r2SCAN predicts that Hf3SiC [Pm-3m, #221] has a volume of 17.1 Å³/atom.
r2SCAN+U predicts that V2ZrCaO7 [C2, #5] has a volume of 13.8 Å³/atom.
r2SCAN+D3(BJ)-ATM gives Sn4Au4Cu3Ag [C2/m, #12] a volume of 18.5 Å³/atom.
In the lab, unstrained C6H11AuCl2S3 (P212121) shows a volume of 12.50 Å³/atom (173 K, diffraction). rVV10 gives C6H11AuCl2S3 [P212121, #19] ([001] axis strained uniaxially by +2%) a volume of 12.3 Å³/atom.
r2SCAN predicts that Np2CeLiSe4 [P2/m, #10] has a volume of 25.9 Å³/atom.
r2SCAN+rVV10 predicts that Rh2Zr2ZnMg [Imma, #74] has a volume of 16.9 Å³/atom.
r2SCAN predicts that Be2Cu [P-3m1, #164] has a volume of 9.1 Å³/atom.
HSE06 gives Rb2TeCl4I2 [I4/m, #87] a volume of 38.2 Å³/atom.
r2SCAN gives PdRuZr2Sb2 [I-42d, #122] a volume of 21.1 Å³/atom.
r2SCAN gives In5AgY [P4/mmm, #123] a volume of 24.6 Å³/atom.
LDA gives Y4Te3Se4 [C2/m, #12] a volume of 27.9 Å³/atom.
PBEsol gives BiSnCu [P63mc, #186] a volume of 23.9 Å³/atom.
HSE06+D3 predicts that MgCaAsCl [R-3m, #166] has a volume of 24.8 Å³/atom.
r2SCAN gives PbInNb16Si6C8 [P-6, #174] a volume of 14.5 Å³/atom.
r2SCAN gives Sc3K3SeS2Te3 [Cm, #8] a volume of 28.0 Å³/atom.
r2SCAN predicts that SnBe2P2Se [I-4m2, #119] has a volume of 19.2 Å³/atom.
PBEsol predicts that FeLiBr2I2 [C2, #5] (-1.5% isotropic strain within the (001) plane) has a volume of 33.0 Å³/atom.
r2SCAN gives MnBe3 [P4/mmm] a volume of 8.7 Å³/atom.
r2SCAN+rVV10 predicts that Se5S [C2/c, #15] has a volume of 27.7 Å³/atom.
HSEsol predicts that Sc3ZnAl2 [P4/mmm] (+3% biaxial strain in the (110) plane) has a volume of 19.5 Å³/atom.
r2SCAN predicts that Ba2Sn [Pnma] has a volume of 44.4 Å³/atom.
r2SCAN+rVV10 predicts that PtCs2Br2Cl4 [I4/mmm, #139] has a volume of 30.3 Å³/atom.
r2SCAN gives Ce2RuZn4 [P4/nmm] a volume of 18.8 Å³/atom.
LDA gives Na3TeF [Pm-3m, #221] a volume of 19.0 Å³/atom.